Computed values

At the r2SCAN level, orthorhombic Ca8Zn2Al [Immm, orthorhombic] shows a magnitude of the Al quadrupole coupling constant of 2.13 MHz and a highest zero-field quadrupole resonance frequency of the Al nuclei of 0.619 MHz.

According to r2SCAN+rVV10, monoclinic Tl3Cr2NpSe6 [C2/m, monoclinic] has a chromium electric field gradient (Vzz) of -0.63 ×10²¹ V/m², an EFG asymmetry parameter η at the Cr site of 0.83, a magnitude of the Cr quadrupole coupling constant of 2.30 MHz and a highest zero-field quadrupole resonance frequency of the Cr nuclei of 1.27 MHz.

According to r2SCAN, orthorhombic Mg5In2 [Ibam, orthorhombic] has an unscreened plasma frequency of 5.20 eV, a root mean square (RMS) electron velocity on the Fermi surface of 8.30 ×10⁵ m/s, an interconnect figure of merit ρλ of 16.1 ×10⁻¹⁶ Ω m², a lowest Drude plasma frequency of 4.93 eV, a maximum plasma frequency of 5.56 eV and a resistivity × MFP along the best axis of 14.5 ×10⁻¹⁶ Ω m².

At the r2SCAN level, rhombohedral Ti2PdC [R-3m, rhombohedral] shows a titanium electric field gradient (Vzz) of 0.73 ×10²¹ V/m², an EFG asymmetry parameter η at the Ti site of 0.00, a magnitude of the Ti quadrupole coupling constant of 4.35 MHz, a highest zero-field quadrupole resonance frequency of the Ti nuclei of 0.932 MHz, a palladium electric field gradient (Vzz) of 7.92 ×10²¹ V/m² and an EFG asymmetry parameter η at the Pd site of 0.00.

According to r2SCAN, orthorhombic Sc3Ni [Pnma, orthorhombic] has a (ρλ)_max (worst transport axis) of 27.5 ×10⁻¹⁶ Ω m².

At the r2SCAN+rVV10+SOC level, SrAg2Pb2 [P4/nmm] shows a computed bandgap energy of 0.00 eV.

At the r2SCAN+rVV10 level, a vertical Bi2Te2Se/WS2 heterostructure of monolayers shows an interlayer adhesion energy of 15.44 meV Å⁻² and a vdW gap width of 3.515 angstrom.

At the r2SCAN+rVV10 level, Fe(110)/Ga2O3(0001) (corundum structure) shows an interfacial spacing d of 1.84 angstrom.

According to r2SCAN, monoclinic K2ZnHfSeS3 [Cm, monoclinic] has a V/N of 24.0 Å3/atom.

At the r2SCAN+rVV10 level, Pr2O3(0001) (P-3m1) on AgBr(111) (Fm-3m) shows an interfacial work of separation of 1.01 J/m^2, a smallest cross-interface atomic separation of 2.06 angstrom and an interface dipole of -1.76 eV.

At the r2SCAN level, hexagonal ZrCo2Ga3 [P6/mmm, hexagonal] shows a net spin moment of 0.00 Bohr magnetons per atom.

At the r2SCAN level, trigonal CsNaCd2Sb2 [P-3m1, trigonal] shows a lowest zone-center optical phonon frequency (negative if imaginary) of 44.28 cm⁻¹.

According to r2SCAN, Sr4CrFeO6 [C2/m] has a V/N of 14.9 Å3/atom.

At the r2SCAN level, A15 Ta3Sn (calculated at 300 K) shows a third-order anharmonic force in classically sampled thermal configurations as a percent of the harmonic force of 13, a four-phonon scattering as a percentage of all scattering of heat-carrying phonons of 12 and a percentage of lattice thermal conductivity from wave-like tunnelling of 4.

At the r2SCAN level, tetragonal Ta4NiAs [I422, tetragonal] shows a magnitude of the Ni quadrupole coupling constant of 18.2 MHz, a highest zero-field quadrupole resonance frequency of the Ni nuclei of 9.08 MHz, an arsenic electric field gradient (Vzz) of 6.08 ×10²¹ V/m², an EFG asymmetry parameter η at the As site of 0.00, a magnitude of the As quadrupole coupling constant of 45.7 MHz and a highest zero-field quadrupole resonance frequency of the As nuclei of 22.9 MHz.

According to r2SCAN, BaIn2Sn4 [Cmmm] has a magnitude of the In quadrupole coupling constant of 107 MHz and a highest zero-field quadrupole resonance frequency of the In nuclei of 17.7 MHz.

According to HSEsol, triphylite (LFP) (remark: in its own antiferromagnetic order) has a net spin moment of 0.00 Bohr magnetons per atom. Experimentally, it has a saturation moment per atom of 0.6286 μB (orthorhombic olivine, single crystal, in a saturating field, 5 K, pulsed-field magnetization).

At the r2SCAN+U level, rhombohedral Sr6Mn5O15 [R32, rhombohedral] shows a V/N of 12.9 Å3/atom.

According to r2SCAN, CaMn2Al9 [P6/mmm] has a DOS at the Fermi level of 0.20 per eV per atom.

According to HSE06, orthorhombic In3GaF6 [Fmmm, orthorhombic] has a computed bandgap energy of 1.83 eV.

According to r2SCAN+rVV10, monoclinic In5Se6 [C2/m, monoclinic] has a compression modulus of 51 GPa.

According to r2SCAN, tetragonal MgAg9Ga2 [P4/mmm, tetragonal] has a mean atoms-in-molecules (AIM) charge on Mg of 1.57 e, a mean atoms-in-molecules (AIM) charge on Ag of -0.23 e and a mean atoms-in-molecules (AIM) charge on Ga of 0.25 e.

At the r2SCAN level, monoclinic CuTi2O5 [C2/c, monoclinic] shows a net spin moment of 0.00 Bohr magnetons per atom.

According to PBEsol, the neutral Vac(Ni) defect (site 3 of 3) in orthorhombic Ni5ZnAl2 [Cmmm, orthorhombic] (32-site supercell, all Δμ = 0 relative to the elemental phases) has a defect formation energy of 1.61 eV.

At the r2SCAN+U level, the (1 -1 1) surface of triclinic NiFeTi2O6 [P1, triclinic] (on: cation) shows a cation-site CO adsorption energy of -0.66 eV.

At the r2SCAN level, YAg2Zn2 [I4/mmm] shows a lightness (L*) of 89, a CIELAB a* (+ red, − green) of -4, a CIELAB b* (+ yellow, − blue) of 19 and a C* (CIELAB color) of 19.

At the r2SCAN+rVV10 level, Th5Tc3 [P63/mcm] shows a ΔHf of -0.16 eV per atom.

At the HSE06 + SOC level, n-type carriers in corundum-type Mg4Nb2O9 shows a Seebeck coefficient at 900 K and a carrier concentration of 1e+18 cm⁻³ of -715 μV K⁻¹, a Seebeck coefficient at 900 K and a carrier concentration of 1e+19 cm⁻³ of -517 μV K⁻¹ and a Seebeck coefficient at 900 K and a carrier concentration of 1e+20 cm⁻³ of -321 μV K⁻¹.

At the r2SCAN+rVV10 level, Nb5Si3(100) (I4/mcm) on Cs2HgO2(001) (I4/mmm) shows a smallest cross-interface atomic separation of 1.81 angstrom and an interface dipole of 3.31 eV.

According to r2SCAN+rVV10, monoclinic Rb3BaCe2S6 [C2/m, monoclinic] has a second-order elastic constant C46 of 8.5 GPa.

According to r2SCAN+rVV10 with HSE06 band edges, the H(i) defect in orthorhombic KAuSe [Cmcm, orthorhombic] has a transition level ε(0/−) measured from the VBM of 1.38 eV and a transition level ε(0/−) measured down from the CBM of 1.36 eV.

At the r2SCAN level, the Mössbauer hyperfine parameters of 119Sn in monoclinic BaNiSn [P2_1/c, monoclinic] shows a Sn Mössbauer shift δ (w.r.t. CaSnO3 or SnO2) of 1.90 mm/s, a Sn Mössbauer ΔEQ of -1.52 mm/s, a tin electric field gradient (Vzz) of 16.1 ×10²¹ V/m² and an EFG asymmetry parameter η at the Sn site of 0.95.